Simulation summary

When LiCoTe2 (R-3m) is calculated with PET-OMAD-S (machine-learned potential), the mean atomic volume is 20.5 Å^3/atom.
We ran vdW-DF2 on Sn2GeC (P-4m2) and found that its mean atomic volume is 25.9 Å^3/atom.
When HfTi3C4 (Pm-3m) is calculated with PET-OMAD-S (machine-learned potential), the mean atomic volume is 10.6 Å^3/atom.
We ran PBE on BaTeO3 (P21/m) and found that its mean atomic volume is 19.4 Å^3/atom. In the lab, it shows a volume of 18.76 Å³/atom (diffraction).